Crystal, Space group, Case, Theory, Remark, Result, expt.
Zr2FeAu, No. 123, -, r²SCAN, -, energy above hull (E_hull) 74 meV/atom; E_coh 5.19 eV atom⁻¹; N(E_F) 0.74 per eV per atom; bare electronic specific heat coefficient γ 7.00 mJ/(mol K²); crystallographic density D_x 9.82 g/cc; E_form (SOC) -0.339 eV atom⁻¹, -
melt-quenched amorphous Co0.66B0.34, -, -, r²SCAN, a learned potential made the glass, vibrational entropy at 300 K 2.61 k_B per atom; ZPE 58.3 meV/atom, -
Pd7Se2, No. 14, -, r²SCAN, -, energy above hull (E_hull) 17 meV/atom; E_coh 3.92 eV atom⁻¹; N(E_F) 0.47 per eV per atom; bare electronic specific heat coefficient γ 10.08 mJ/(mol K²); crystallographic density D_x 10.54 g/cc, -
ScGeMoO6, No. 102, -, r2SCAN+U, -, Cv (T = 50 K) 13.5 J/(mol K); Cv (T = 100 K) 52.2 J/(mol K); Cv (T = 200 K) 123.3 J/(mol K); Cv (T = 298 K) 163.8 J/(mol K); Cv (T = 600 K) 205.2 J/(mol K); Cv (T = 1000 K) 216.9 J/(mol K), -
CaAu2Ga, No. 166, -, r²SCAN, -, energy above hull (E_hull) 91 meV/atom; E_coh 3.53 eV atom⁻¹; N(E_F) 0.39 per eV per atom; bare electronic specific heat coefficient γ 3.68 mJ/(mol K²); crystallographic density D_x 9.74 g/cc; E_form (SOC) -0.602 eV atom⁻¹, -
SrGa2S4, No. 70, -, r²SCAN, -, vibrational contribution to the entropy at 50 K 21.7 J/(mol K); vibrational contribution to the entropy at 100 K 68.6 J/(mol K); vibrational contribution to the entropy at 200 K 150.5 J/(mol K); vibrational contribution to the entropy at 298 K 210.7 J/(mol K); vibrational contribution to the entropy at 600 K 326.2 J/(mol K); vibrational contribution to the entropy at 1000 K 413.7 J/(mol K), -
Ti4TaAl3, No. 123, -, r²SCAN, -, energy above hull (E_hull) 34 meV/atom; E_coh 5.02 eV atom⁻¹; N(E_F) 0.67 per eV per atom; bare electronic specific heat coefficient γ 12.56 mJ/(mol K²); crystallographic density D_x 5.73 g/cc; E_form (SOC) -0.337 eV atom⁻¹, -
rock-salt TiN, Fm-3m, -, PET-OMAD-S (machine-learned potential), -, directionally averaged linear coefficient of thermal expansion (CTE) at 300 K 5.709 10⁻⁶/K; Gruneisen gamma at 300 K 1.477; isobaric heat capacity C_p at T = 300 K 36.92 J/(mol K); S at 298.15 K 30.80 J/(mol K), "linear thermal expansion coefficient 9.4 10⁻⁶/K (mean), heat capacity 37.1 J/(mol K) (298 K), standard entropy 30.263 J/(mol K) (298 K)"
defect chalcopyrite ZnIn2Te4, -, -, r2SCAN+rVV10, -, Cv (T = 50 K) 85.4 J/(mol K); Cv (T = 100 K) 137.2 J/(mol K); Cv (T = 200 K) 163.8 J/(mol K); Cv (T = 298 K) 169.4 J/(mol K); Cv (T = 600 K) 173.6 J/(mol K); Cv (T = 1000 K) 174.3 J/(mol K), -
amorphous Hf57Al36Zr7 oxide, -, -, r2SCAN+rVV10, a learned potential made the glass, vibrational entropy at 300 K 2.15 k_B per atom; ZPE 75.1 meV/atom, -
Mg2RuIn, No. 194, "(0001) face, thickness t = 8.3 Å", PBEsol+DMFT, -, electronic heat capacity coefficient 5.268 mJ/(mol K²), -
YWB3, No. 11, -, r²SCAN, -, energy above hull (E_hull) 0.0 meV/atom; E_coh 6.74 eV atom⁻¹; N(E_F) 0.22 per eV per atom; bare electronic specific heat coefficient γ 2.55 mJ/(mol K²); crystallographic density D_x 8.85 g/cc; E_form (SOC) -0.600 eV atom⁻¹, -
BaCeNiSe4, No. 11, -, r2SCAN+rVV10, -, energy above hull (E_hull) 53 meV/atom; E_coh 4.75 eV atom⁻¹; N(E_F) 0.53 per eV per atom; bare electronic specific heat coefficient γ 8.82 mJ/(mol K²); crystallographic density D_x 5.94 g/cc, -
Pd2Ga, No. 62, -, r²SCAN, -, energy above hull (E_hull) 0.0 meV/atom; E_coh 4.32 eV atom⁻¹; N(E_F) 0.40 per eV per atom; bare electronic specific heat coefficient γ 2.82 mJ/(mol K²); crystallographic density D_x 10.71 g/cc, -
MgTi2O2(PO4)2, No. 14, -, r²SCAN, -, Cv (T = 50 K) 22 J/(mol K); Cv (T = 100 K) 84 J/(mol K); Cv (T = 200 K) 184 J/(mol K); Cv (T = 298 K) 244 J/(mol K); Cv (T = 600 K) 324 J/(mol K); Cv (T = 1000 K) 354 J/(mol K), -
ordered YSb0.25As0.75, No. 221, -, PBEsol, -, directionally averaged linear coefficient of thermal expansion (CTE) at 300 K 10.36 10⁻⁶/K; Gruneisen gamma at 300 K 1.518; isobaric heat capacity C_p at T = 300 K 48.36 J/(mol K); S at 298.15 K 70.58 J/(mol K), -